Computed values

We ran PBEsol+DMFT on GaCoFeTi in F-43m and found that its Sommerfeld coefficient γ is 1.600 mJ/(mol K²). When NiAu4 in I4/m is calculated with PBEsol+DMFT, the Sommerfeld coefficient γ is 10.160 mJ/(mol K²). When HfNb2N in Cmc21 is calculated with PBEsol+DMFT, the Sommerfeld coefficient γ is 7.012 mJ/(mol K²). When AgMo in Pmma is calculated with PBEsol+DMFT, the Sommerfeld coefficient γ is 5.112 mJ/(mol K²). When NiAs-type TiS is calculated with PBEsol+DMFT, the Sommerfeld coefficient γ is 4.796 mJ/(mol K²). When AlTiW2Ta4 in P4/mmm (1/1 superlattice) is calculated with PBEsol+DMFT, the Sommerfeld coefficient γ is 16.864 mJ/(mol K²). We ran PBEsol+DMFT on ordered Ba0.5Ca0.5NbO3 in Fm-3m (at 7.5 gigapascals) and found that its Sommerfeld coefficient γ is 3.775 mJ/(mol K²). We ran PBEsol+DMFT on RuO2 in P42/mnm and found that its Sommerfeld coefficient γ is 13.854 mJ/(mol K²). Experiment gives it a Sommerfeld coefficient of 5.13 mJ/(mol K²) (from 1.1 to 10 K, from the heat capacity, on a single crystal). We ran PBEsol+DMFT on VZrMoTe6 in Cm and found that its Sommerfeld coefficient γ is 15.525 mJ/(mol K²). When the (100) facet of AlRu2La2 in Immm (t_film = 4.0 Å) is calculated with PBEsol+DMFT, the Sommerfeld coefficient γ is 17.865 mJ/(mol K²). When Al10TiW in P312 is calculated with PBEsol+DMFT, the Sommerfeld coefficient γ is 16.16 mJ/(mol K²). When GaCo2Ge2 in P-3m1 is calculated with PBEsol+DMFT, the Sommerfeld coefficient γ is 4.540 mJ/(mol K²). When WNb2Si4Ge2 in C2 is calculated with PBEsol+DMFT, the Sommerfeld coefficient γ is 6.867 mJ/(mol K²). We ran PBEsol+DMFT on Ru4TiY3 in P4/mmm and found that its Sommerfeld coefficient γ is 12.728 mJ/(mol K²). When BaRh3Ge2 in P6/mmm is calculated with PBEsol+DMFT, the Sommerfeld coefficient γ is 3.684 mJ/(mol K²). When W5VN6 in P-6m2 is calculated with PBEsol+DMFT, the Sommerfeld coefficient γ is 14.46 mJ/(mol K²).